PBEsol predicts that BiNbO$_4$ (space group Cmmm) has a lowest optical phonon at the zone centre (negative if imaginary) of -185.1 cm⁻¹.
r2SCAN+rVV10 gives Cu$_2$P$_4$Sr$_3$Zn$_2$ (space group P-3m1) a magnetic moment of 0.0 μB/atom.
MEAM (force field) gives rock-salt CTi (-0.8% biaxial strain in the (110) plane) an energy relative to the unstrained cell of 2.145 meV/atom and a mean in-plane stress, positive in tension of -4.011 GPa.
r2SCAN predicts that BeCa$_2$O$_7$Si$_2$ (space group P-42$_1$m) has a volume of 11 Å³/atom. In experiments on it, the volume is 11.50 Å³/atom (diffraction).
r2SCAN predicts that K7CuF9 (space group R3m) has a density of 2.79 g/cm³, an energy above competing phases of 41 meV/atom and a cohesive energy of 3.78 eV/atom.
PBEsol gives Ge$_2$VZr (space group P4/mmm) a magnetic moment of 0.1 μB/atom.
r2SCAN, for the best-conducting or the mean polarisation predicts that Ba$_2$BiO$_6$Sn (space group Fm-3m) has a photon energy at which transitions between bands give an ε2 of 1 for the best-conducting or the mean polarisation of 2.95 eV and an energy of the lowest plasmon for the best-conducting or the mean polarisation of 1.29 eV.
PBEsol gives Mg$_3$S$_2$ (space group R32) a lowest optical phonon at the zone centre (negative if imaginary) of 44.24 cm⁻¹.
PBEsol gives cubic perovskite RbMgF3 (space group Pm-3m) a Poisson's ratio (Hill average) of 0.239, a longitudinal speed of sound in a polycrystal of 5.716 km/s, a transverse speed of sound in a polycrystal of 3.348 km/s and an elastic Debye temperature of 466.1 K.
PBEsol predicts that delafossite AgInO$_2$ (-0.5% biaxial strain in the (0001) plane) has a strain normal to the (0001) plane of 0.280 %.
r2SCAN+rVV10 predicts that ISb$_2$Te (space group R-3m) has a volume of 35 Å³/atom.
r2SCAN+U predicts that Bi$_3$CoO$_9$W (space group P2$_1$) has a volume of 13 Å³/atom.
PET-MAD, by classical dynamics predicts that Na3AlF6 (space group P21/c) (element: Na, temperature: 600, vacancies: 2) (remark: an upper limit) has a log10 of Na's tracer diffusion coefficient (or its upper limit) at 600 K with 2% of its sites empty, in dynamics under a universal potential of -7.12 cm²/s and a log10 of Na's ionic conductivity (or its upper limit) at 600 K with 2% of its sites empty, in dynamics under a universal potential of -2.18 S/cm.
r2SCAN predicts that AlBa$_2$O$_6$Os (space group Fm-3m) has a density of 7.88 g/cm³, an energy above competing phases of 15 meV/atom and a cohesive energy of 5.83 eV/atom.
PBEsol gives Ba$_2$OSe (space group P4/mmm) (remark: doubtful) a hole mass (harmonic mean over directions) of 1.148 m_e.
PBEsol predicts that Na2O (space group Fm-3m) (-3% uniaxial strain along [001]) has an energy relative to the unstrained cell of 4.140 meV/atom and a uniaxial stress, positive in tension of -3.087 GPa.
r2SCAN predicts that LiNiP (space group P4/nmm) (no spin) has a density of 4.02 g/cm³, a cohesive energy of 3.86 eV/atom and a states at Fermi level of 0.653 per eV per atom.
PBEsol predicts that half-Heusler RuSbTa has a volume of 19 Å³/atom.
PBE gives AlCMo$_2$ (space group P-6m2) a volume of 13 Å³/atom.
r2SCAN gives Al$_6$PSi (space group Fm-3m) a density of 2.96 g/cm³, an energy above competing phases of 363 meV/atom, a cohesive energy of 3.52 eV/atom and a states at Fermi level of 0.42 per eV per atom.
r2SCAN predicts that CrH$_3$Ta (space group P4/nmm) has a density of 9.30 g/cm³, a cohesive energy of 3.74 eV/atom and a states at Fermi level of 0.229 per eV per atom.
r2SCAN gives BaMgSi (space group I4$_1$md) a volume of 30 Å³/atom. Measurements on BaMgSi (P4/nmm) find a volume of 27.88 Å³/atom (diffraction).
r2SCAN gives BeRu$_3$ (space group P4/nmm) a density of 10.70 g/cm³, an energy above competing phases of 77 meV/atom, a cohesive energy of 5.77 eV/atom and a states at Fermi level of 0.81 per eV per atom.
HSE06@PBE predicts that AgCl$_2$Li (space group Pmn2$_1$) has a computed band gap of 3.9 eV.
PBEsol predicts that CMoNZr (space group P3m1) has a density of states within about 0.2 eV of the Fermi level of 0.686 states/eV per atom and a mean Fermi velocity of 3.276 10⁵ m/s.
HSE06 gives Ba$_5$Nb$_2$O$_{10}$ (space group C2) a computed band gap of 4.0 eV.
an independent-particle absorption spectrum (r2SCAN, shifted to HSE06's gap) gives ClCuHgSe (space group Pbam) an electronic permittivity by independent particles of 6.55, a long-wave birefringence by independent particles of 0.372, a long-wave refractive index by independent particles of 2.56, a spread of the onset of absorption between polarisations of 0.37 eV and a computed height of the onset of absorption above the band gap of 0.35 eV.
r2SCAN predicts that NaB2F7 (space group C2) has a volume of 14 Å³/atom.
r2SCAN with independent particles and G0W0's gap, at long wavelengths predicts that thortveitite-type As$_2$Ca$_2$O$_7$ has a long-wave birefringence by independent particles of 0.016 and a long-wave refractive index by independent particles of 1.63.
r2SCAN gives AlLiMo$_2$O$_8$ (space group P2) an electronic permittivity of 4.93, a lowest optical vibration at Γ of 119 cm⁻¹, a highest vibration at Γ, with the longitudinal shift of 931 cm⁻¹, a lowest polar vibration of 119 cm⁻¹ and a static birefringence of 1.45.
r2SCAN+rVV10 gives Bi$_2$IInSe$_4$ (space group R3m) a formation energy of -0.5 eV/atom.
PBE gives rock-salt CaTe a static dielectric constant of 13.